Calculated properties

formula; space group; system; functional; remark; result; lab value
BiInTeS2; P21/m; Sn on Bi's site; r2SCAN+rVV10 with HSE06 band edges; further charges may be stable; "(+1/-1) thermodynamic transition level above the valence band edge 0.69 eV; (+1/-1) thermodynamic transition level below the conduction band edge 0.92 eV"; -
La₅Al₂Ge₂; Cmce; -; r2SCAN; -; "number of 5d electrons per lanthanum atom in filled states 2.0; centroid of the occupied La 5d PDOS (E_F = 0) -1.44 eV; number of 4f electrons per lanthanum atom in filled states 0.1; centroid of the occupied La 4f PDOS (E_F = 0) -0.85 eV; number of 3p electrons per aluminum atom in filled states 2.2; centroid of the occupied Al 3p PDOS (E_F = 0) -1.15 eV"; -
CePu₄Co₃; P4/mbm; -; r2SCAN; -; "absolute local spin moment on Pu including SOC 4.44 Bohr magnetons; total spin moment (SOC included) 0.34 μB per formula unit"; -
La₂RuAl₃; R3̄m; -; r2SCAN; -; "unscreened Drude plasma energy 3.64 eV; lowest plasmon energy 13.43 eV; Q_LSP (−ε′/ε″) at 633 nm 0.14; solar absorptance of an opaque sample 38 %; daylight transmittance of a 10 nm film 21 %; width of the hyperbolic frequency range 0.00 eV"; -
W2SnS3Se3; Cm; +0.8% biaxial strain in the (001) plane; rVV10; without LO-TO splitting; highest optical phonon frequency at Γ 355 cm⁻¹; -
Sr₈AuN₄; R3̄m; -; r2SCAN+rVV10; -; "elastic stiffness constant C11 77.2 GPa; elastic stiffness constant C12 24.9 GPa; elastic stiffness constant C13 13.4 GPa; elastic stiffness constant C33 59.5 GPa; elastic stiffness constant C44 8.9 GPa; elastic stiffness constant C14 -3.2 GPa"; -
ordered NiGe₀.₅Si₀.₅; P2₁/m; (001)-plane biaxial strain: +2%; PET-OMAD-S (machine-learned potential); -; "total energy per atom referenced to zero strain 6.971 meV per atom; direction-averaged in-plane stress σ_ip (positive for tension) 4.365 GPa"; -
Co₃Pt₄Ni; I4/mmm; -; PBEsol; -; net spin moment 0.98 μB/atom; -
Nb₂Mn₃Si; P6₃/mmc; double counting: fixed, bands: pbesol, kelvin: 600; PBEsol+DMFT at 600 K with a fixed double counting; -; percentage of magnetic-ion-derived states at the poorer edge of the DMFT gap E_g, reported as 0 if E_g is zero or set by a wide band 0.00 %; -
TiPd₁₄Ag; P4/mmm; -; r2SCAN; -; ρλ product along the least favorable axis 12.2 ×10⁻¹⁶ Ω m²; -
Mo₂GaC MAX phase; P6₃/mmc; neutral carbon-site vacancy, C-rich limit; r2SCAN; -; formation energy E_f 0.18 eV; -
K₂Co₃V₂O₈(OH)₂; C2/m; T/K = 300; r2SCAN+U; -; "frequency at 50% cumulative lattice thermal conductivity 54 cm⁻¹; frequency at 90% cumulative lattice thermal conductivity 152 cm⁻¹"; -
ordered Mg₀.₅Zn₀.₅O; P6₃mc; at a pressure of 6 GPa; vdW-DF-C09; -; theoretical lowest direct bandgap 1.887 eV; Mg0.5Zn0.5O (alloy, P63mc): band gap = 4.5 eV (film)
TiNbIn₂; P4/mmm; -; r2SCAN; -; net spin moment 0.00 μB/atom; -
LaNi₂Si₂; P4/nmm; -; r2SCAN; -; "elastic stiffness constant C11 231 GPa; elastic stiffness constant C12 58.7 GPa; elastic stiffness constant C13 101 GPa; elastic stiffness constant C33 178 GPa; elastic stiffness constant C44 87.3 GPa; elastic stiffness constant C66 38.7 GPa"; -
LaAuO₂; R3̄m; at a pressure of 4 GPa; PBEsol; -; "frequency of the lowest Γ-point optical mode (negative values denote imaginary frequencies) 83.44 cm⁻¹; average high-frequency dielectric constant 5.377; mean long-wavelength refractive index 2.319; n_e − n_o -0.058"; -
Rb₂ZnGeCl₆; R3̄; -; HSE06; -; theoretical bandgap energy 2.72 eV; -
HfTi₂; P6̄2m; -; r2SCAN; -; "C_abs/V of a small sphere in water (400–700 nm) 12 μm²/μm³; C_abs/V of a small sphere in water (700–1350 nm) 3.8 μm²/μm³"; -
Pd₄BBi; C2/c; -; r2SCAN; -; elastic stiffness constant C46 2.7 GPa; -
monolayer Bi2Se3 on ZrSiSe; -; -; r2SCAN+rVV10; -; "unrelaxed work of separation W_sep 0.302 J/m²; interlayer spacing at the contact 3.08 angstrom; work function Φ of the contact 4.930 eV; ΔE_vac on adding the sheet 0.062 eV"; -
Sr₂SiS₄; P2₁/m; -; GW (G₀W₀@r2SCAN); -; "theoretical smallest direct gap 5.08 eV; renormalisation factor Z at the valence-band maximum 0.78; quasiparticle weight at the conduction band minimum 0.82; theoretical band gap including spin-orbit coupling 4.88 eV; theoretical spin-orbit-corrected direct band-gap energy 5.08 eV"; band gap = 4.35 eV (monoclinic P21/m, powder, diffuse reflectance), optical gap = 4.35 eV (roughly, the onset of absorption, at an unstated temperature, by diffuse reflectance, on a powder)
C₆H₂₀N₂O₈P₂; P2₁/c; -; r2SCAN+rVV10; -; "density-of-states mass of conduction electrons 1.9 m₀; conduction-band effective DOS at 300 K 6.4e+19 cm^-3; gap to the next-higher conduction band 0.07 eV; effective mass of a hole (m*_h) 7.5 m₀; m_h* (DOS) 12 m₀; N_v at 300 K 9.9e+20 cm^-3"; -
PtTe; R-3m; -; vdW-DF3-opt2; -; "crystallographic density D_x 11.63 g/cm³; decomposition energy (negative if stable) -6 meV per atom; total DOS at the Fermi energy 0.48 per eV per atom"; -
ordered ScGa₀.₅Al₁.₅; Pmm2; -; r2SCAN; -; "Sc 3d PDOS at E_F (states/eV/Sc atom) 0.63; Ga 4s PDOS at E_F (states/eV/Ga atom) 0.024; Ga 4p PDOS at E_F (states/eV/Ga atom) 0.17; Al 3p PDOS at E_F (states/eV/Al atom) 0.17"; -